Zn on the Pt site (Zn$_{\mathrm{Pt}}$) in SrPtGa$_{3}$ [I4mm] (1 out of 5) was studied in SG4, where its density of states within about 0.4 eV of the Fermi level equals 0.412 states/eV per atom.
Within LAK, AgInSeTe [R3m] (+1.2% biaxial strain in the (0001) plane) (remark: doubtful) is found to have a mean Fermi velocity of 3.221 10⁵ m/s.
marcasite-type OsP2 [Pnnm] was studied in HSE06 hybrid DFT, where its calculated band gap equals 1.41 eV. In experiments on it, the band gap is 1.13 eV (powder, 298 K, diffuse reflectance).
SrRuIrGe2 [I-4m2] was studied in r2SCAN meta-GGA, where its absorption of a small sphere in water (400 to 700 nm) equals 15 μm²/μm³ and its absorption of a small sphere in water (700 to 1350 nm) equals 7.1 μm²/μm³.
Within r2SCAN meta-GGA, Ni$_{14}$IrGa [Amm2] is found to have an electrons per atom (filled shells, Ni 3d) of 8.8, a band centre from the Fermi level (filled shells, Ni 3d) of -2.26 eV, an electrons per atom (filled shells, Ir 5d) of 8.1, a band centre from the Fermi level (filled shells, Ir 5d) of -3.62 eV, an electrons per atom (filled shells, Ga 4s) of 1.2 and a band centre from the Fermi level (filled shells, Ga 4s) of -8.15 eV.
ThO$_{2}$(110) on top of BaSrTi$_{2}$O$_{6}$(100) [perovskite (110)] was studied in r2SCAN+rVV10, where its work of separation equals 1.22 J/m², its shortest distance across equals 2.38 Å and its interface dipole equals -1.29 eV.
Within AM05, Pt2Si [P63/mmc] is found to have an energy of formation of -0.51 eV per atom. In the lab, Pt2Si (I4/mmm) shows a formation enthalpy of -190 kJ/mol (298.15 K, calorimetry).
Within r2SCAN+U, Fe$_{3}$Cr$_{2}$V(PO$_{4}$)$_{6}$ [P1] is found to have a magnetisation of 0.083 T.
Within rev-vdW-DF2, titanium diselenide (TiSe$_{2}$) [R$\bar{3}$c] is found to have a net moment of 0.00 μB per atom.
Y$_{3}$PdAl$_{2}$ [P4/mmm] was studied in r2SCAN meta-GGA, where its field gradient Vzz (Pd) equals -3.06 ×10²¹ V/m², its field gradient's asymmetry (Pd) equals 0.00, its quadrupole coupling size (Pd) equals 48.9 MHz, its highest NQR line (Pd) equals 14.7 MHz, its field gradient Vzz (Al) equals -0.27 ×10²¹ V/m² and its field gradient's asymmetry (Al) equals 0.00.
Within r2SCAN meta-GGA, Cu$_{3}$Pt$_{3}$Ru$_{4}$Ir$_{2}$O$_{24}$ [Immm] is found to have a density of 8.61 g/cm³, an energy above competing phases of 3 meV/atom, a cohesive energy of 4.65 eV/atom and a states at Fermi level of 0.31 per eV per atom.
TiFeAl$_{2}$ [F$\bar{4}$3m] was studied in r2SCAN meta-GGA (remark: without LO-TO splitting), where its top optical phonon equals 394 cm⁻¹.